DFT results

CsCl-type SrO (under 5 GPa) was studied in MACE-MPA-0+D3(BJ) (machine-learned potential), where its volume equals 15 Å³ per atom. Experimentally, SrO (Fm-3m) at ambient pressure has a volume of 17.18 Å³/atom (diffraction). Within r2SCAN+U, NiMg2K3F9 (P-3m1) is found to have a volume of 13 Å³ per atom. Within r2SCAN, AlPtPdY (P-6m2) is found to have a volume of 19 Å³ per atom. Within r2SCAN, PdHf2H2 (I4/mmm) is found to have a volume of 12 Å³ per atom. Within r2SCAN+rVV10, C14H14Cl2N4Zn (P21) is found to have a volume of 10 Å³ per atom. Within HSE06, Zn3TeS2 (I212121) is found to have a volume of 20 Å³ per atom. InCe3K4S8 (R-3m) was studied in r2SCAN+rVV10, where its volume equals 27 Å³ per atom. Within r2SCAN, Pb2CsF5 (I4/mmm) ([100] axis strained uniaxially by +0.8%) is found to have a volume of 19 Å³ per atom. Within r2SCAN+U+rVV10, MnPbNa2Cl6 (R3) is found to have a volume of 25 Å³ per atom. Within r2SCAN+rVV10, ZrCa4N4 (P-1) is found to have a volume of 17 Å³ per atom. LuGeBi (Cmcm) was studied in HSE06, where its volume equals 25 Å³ per atom. Within rev-vdW-DF2, NbP (Pnma) is found to have a volume of 15 Å³ per atom.